Calculated properties

CoMgF5 (No. 71); HSE06; theoretical E_gap: 4.38 eV
AuRb2As (No. 63); GW (G₀W₀@HSE06); theoretical E_gap: 1.97 eV
rock-salt PbSe, at p = 4 GPa; HSE06; theoretical E_gap: 0.51 eV [expt.: PbSe (Fm-3m) at ambient pressure: band gap 0.26 eV (295 K, optical absorption edge)]
Bi4Se3O4 (No. 38), (010) biaxial strain, ε∥ = -3.6%, ε⊥ = 0; LDA; theoretical E_gap: 0.51 eV
Ba3Si6O12N2 (No. 147); HSE06; theoretical E_gap: 6.35 eV [expt.: optical gap 5.25 eV (powder, Tauc plot with exponent 1/2, diffuse reflectance)]
PtLa6Se3S2 (No. 12); HSE06; theoretical E_gap: 0.00 eV
AlFeRh2 (No. 225); r²SCAN; theoretical E_gap: 0.00 eV
Hg12BiCs12Sb11Se36 (No. 8); HSEsol; theoretical E_gap: 1.50 eV